We ran r2SCAN meta-GGA on F6 K2 Os1 (space group P-3m1) and found that its electron mass (in the ab plane) is 21 m_e.
We ran PET-MAD-S 1.6 (machine-learned potential) on Al5 As1 N2 P1 Sb1 (space group Cm) (remark: doubtful: the cells may differ in a second way, such as a distortion that only some of them made, so their differences needn't come from the stated change) and found that its lowest optical phonon at the zone centre (negative if imaginary) is 77.26 cm⁻¹.
When Mo1 Re2 Ta1 (space group Fm-3m) is calculated with r2SCAN meta-GGA, the net moment is 0.00 μB per atom.
We ran r2SCAN+rVV10 on As1 Se3 Tl1 Zn1 (space group P2_1/m) and found that its field gradient Vzz (Tl) is 5.40 ×10²¹ V/m², its field gradient's asymmetry (Tl) is 0.68, its field gradient Vzz (Zn) is 0.90 ×10²¹ V/m², its field gradient's asymmetry (Zn) is 0.17, its quadrupole coupling size (Zn) is 2.64 MHz and its highest NQR line (Zn) is 0.788 MHz.
We ran r2SCAN meta-GGA on Al1 Mg1 Ni1 (space group Pnma) and found that its elastic constant (C44) is 59.3 GPa, its elastic constant (C55) is 29.7 GPa and its elastic constant (C66) is 76.5 GPa.
When Ir1 Nb1 Ta2 (space group Ama2) is calculated with r2SCAN+D3(BJ)-ATM, the volume is 16.9 Å³ per atom.
When Hg6STe5 (space group C222) is calculated with r2SCAN meta-GGA, the lowest optical phonon at the zone centre (negative if imaginary) is 13.09 cm⁻¹.
When Lu4AsSb2Bi (space group P2/m) is calculated with DFT (PBEsol), the volume is 26.1 Å³ per atom.
When Br2 Cl4 Gd1 Rb3 (space group C2) is calculated with r2SCAN+rVV10, the hole mass (along [101]) is 1.6 m_e.
When As1 Cl4 F1 Fr2 O1 (space group I4mm) is calculated with r2SCAN+SOC, the volume is 29.5 Å³ per atom.
We ran r2SCAN meta-GGA on Sr2SnS3F2 (space group Pnma) and found that its field gradient Vzz (Sr) is 2.93 ×10²¹ V/m², its field gradient's asymmetry (Sr) is 0.11, its quadrupole coupling size (Sr) is 21.6 MHz, its highest NQR line (Sr) is 3.60 MHz, its field gradient Vzz (Sn) is -17.9 ×10²¹ V/m² and its field gradient's asymmetry (Sn) is 0.30.
When PbSb2O6-type calcium metaantimonate (space group P-31m) (ε_biax = -1.5% in the (0001) plane) is calculated with PET-OMat-S+D3(BJ) (machine-learned potential), the mean lattice thermal conductivity at 300 K is 11.83 W/(m K), the lattice thermal conductivity across the c axis at 300 K is 14.62 W/(m K), the lattice thermal conductivity along the c axis at 300 K is 6.266 W/(m K) and the mean lattice thermal conductivity at 300 K with a single isotope of each element is 11.96 W/(m K).
We ran r2SCAN+rVV10 on Cr1 Hg1 O6 Pb2 (space group P-1) and found that its shear modulus is 12.8 GPa, its Young's modulus is 34.0 GPa, its Poisson ratio is 0.33, its density is 7.75 g/cm³, its hydrostatic bulk modulus is 24.5 GPa and its universal anisotropy index is 14.
We ran r2SCAN meta-GGA on the (010) surface of CaGeN (space group C2/m) and found that its work function is 4.26 eV.
We ran HSE06+D3(BJ) on In3Se2S (space group P3m1) and found that its computed smallest direct gap is 1.257 eV and its hole mass (harmonic mean over directions) is 0.264 m_e.
When S5 Sr1 Y4 (space group R-3m) is calculated with r2SCAN meta-GGA, the energy of formation is -2.31 eV per atom.
When Fe2 Pd6 V1 (space group Fmmm) is calculated with PET-OMat-S (machine-learned potential) (remark: without LO-TO splitting), the top optical phonon is 253 cm⁻¹.
We ran r2SCAN meta-GGA on B6 Ta1 W2 (space group R-3m) and found that its lattice constant a is 5.295 Å, its lattice constant c is 9.898 Å, its density is 12.72 g/cm³, its mean distance to the nearest neighbour is 1.946 Å, its shortest distance from W to its first shell of neighbours is 2.329 Å and its longest distance from W to its first shell of neighbours is 2.499 Å.
When CrF2 (space group P21/c) is calculated with optB88-vdW, the spin moment of Cr is 3.01 μB. As measured, it has an ordered moment of 4 μB (distorted rutile, for Cr).
We ran r2SCAN+rVV10 on La3 Sb5 Zr1 (space group P6_3/mcm) and found that its states at the Fermi level is 0.35 per eV per atom.
We ran MACE-MPA-0 (machine-learned potential) on Na (sodium) (space group Im-3m) and found that its volume is 36.6 Å³ per atom. As measured, it has a volume of 39.49 Å³/atom (293 K, diffraction).
We ran HSE06 hybrid DFT on SrHfP2O8 (space group P-3) and found that its computed smallest direct gap is 6.175 eV, its hole mass (harmonic mean over directions) is 2.015 m_e, its shear modulus (Hill average) is 40.27 GPa, its Young's modulus (Hill average) is 100.7 GPa, its elastic constant C11 is 151.1 GPa and its elastic constant C12 is 68.54 GPa.
We ran r2SCAN meta-GGA on AgZn2AlS4 (space group I-42m) and found that its powder d is 6.10 pm/V, its largest d with pump and harmonic polarised alike is 8.33 pm/V and its Miller ratio is 0.071 pm/V.
When Cd6Co (space group R-3) is calculated with HSE06 hybrid DFT, the net moment is 0.29 μB per atom.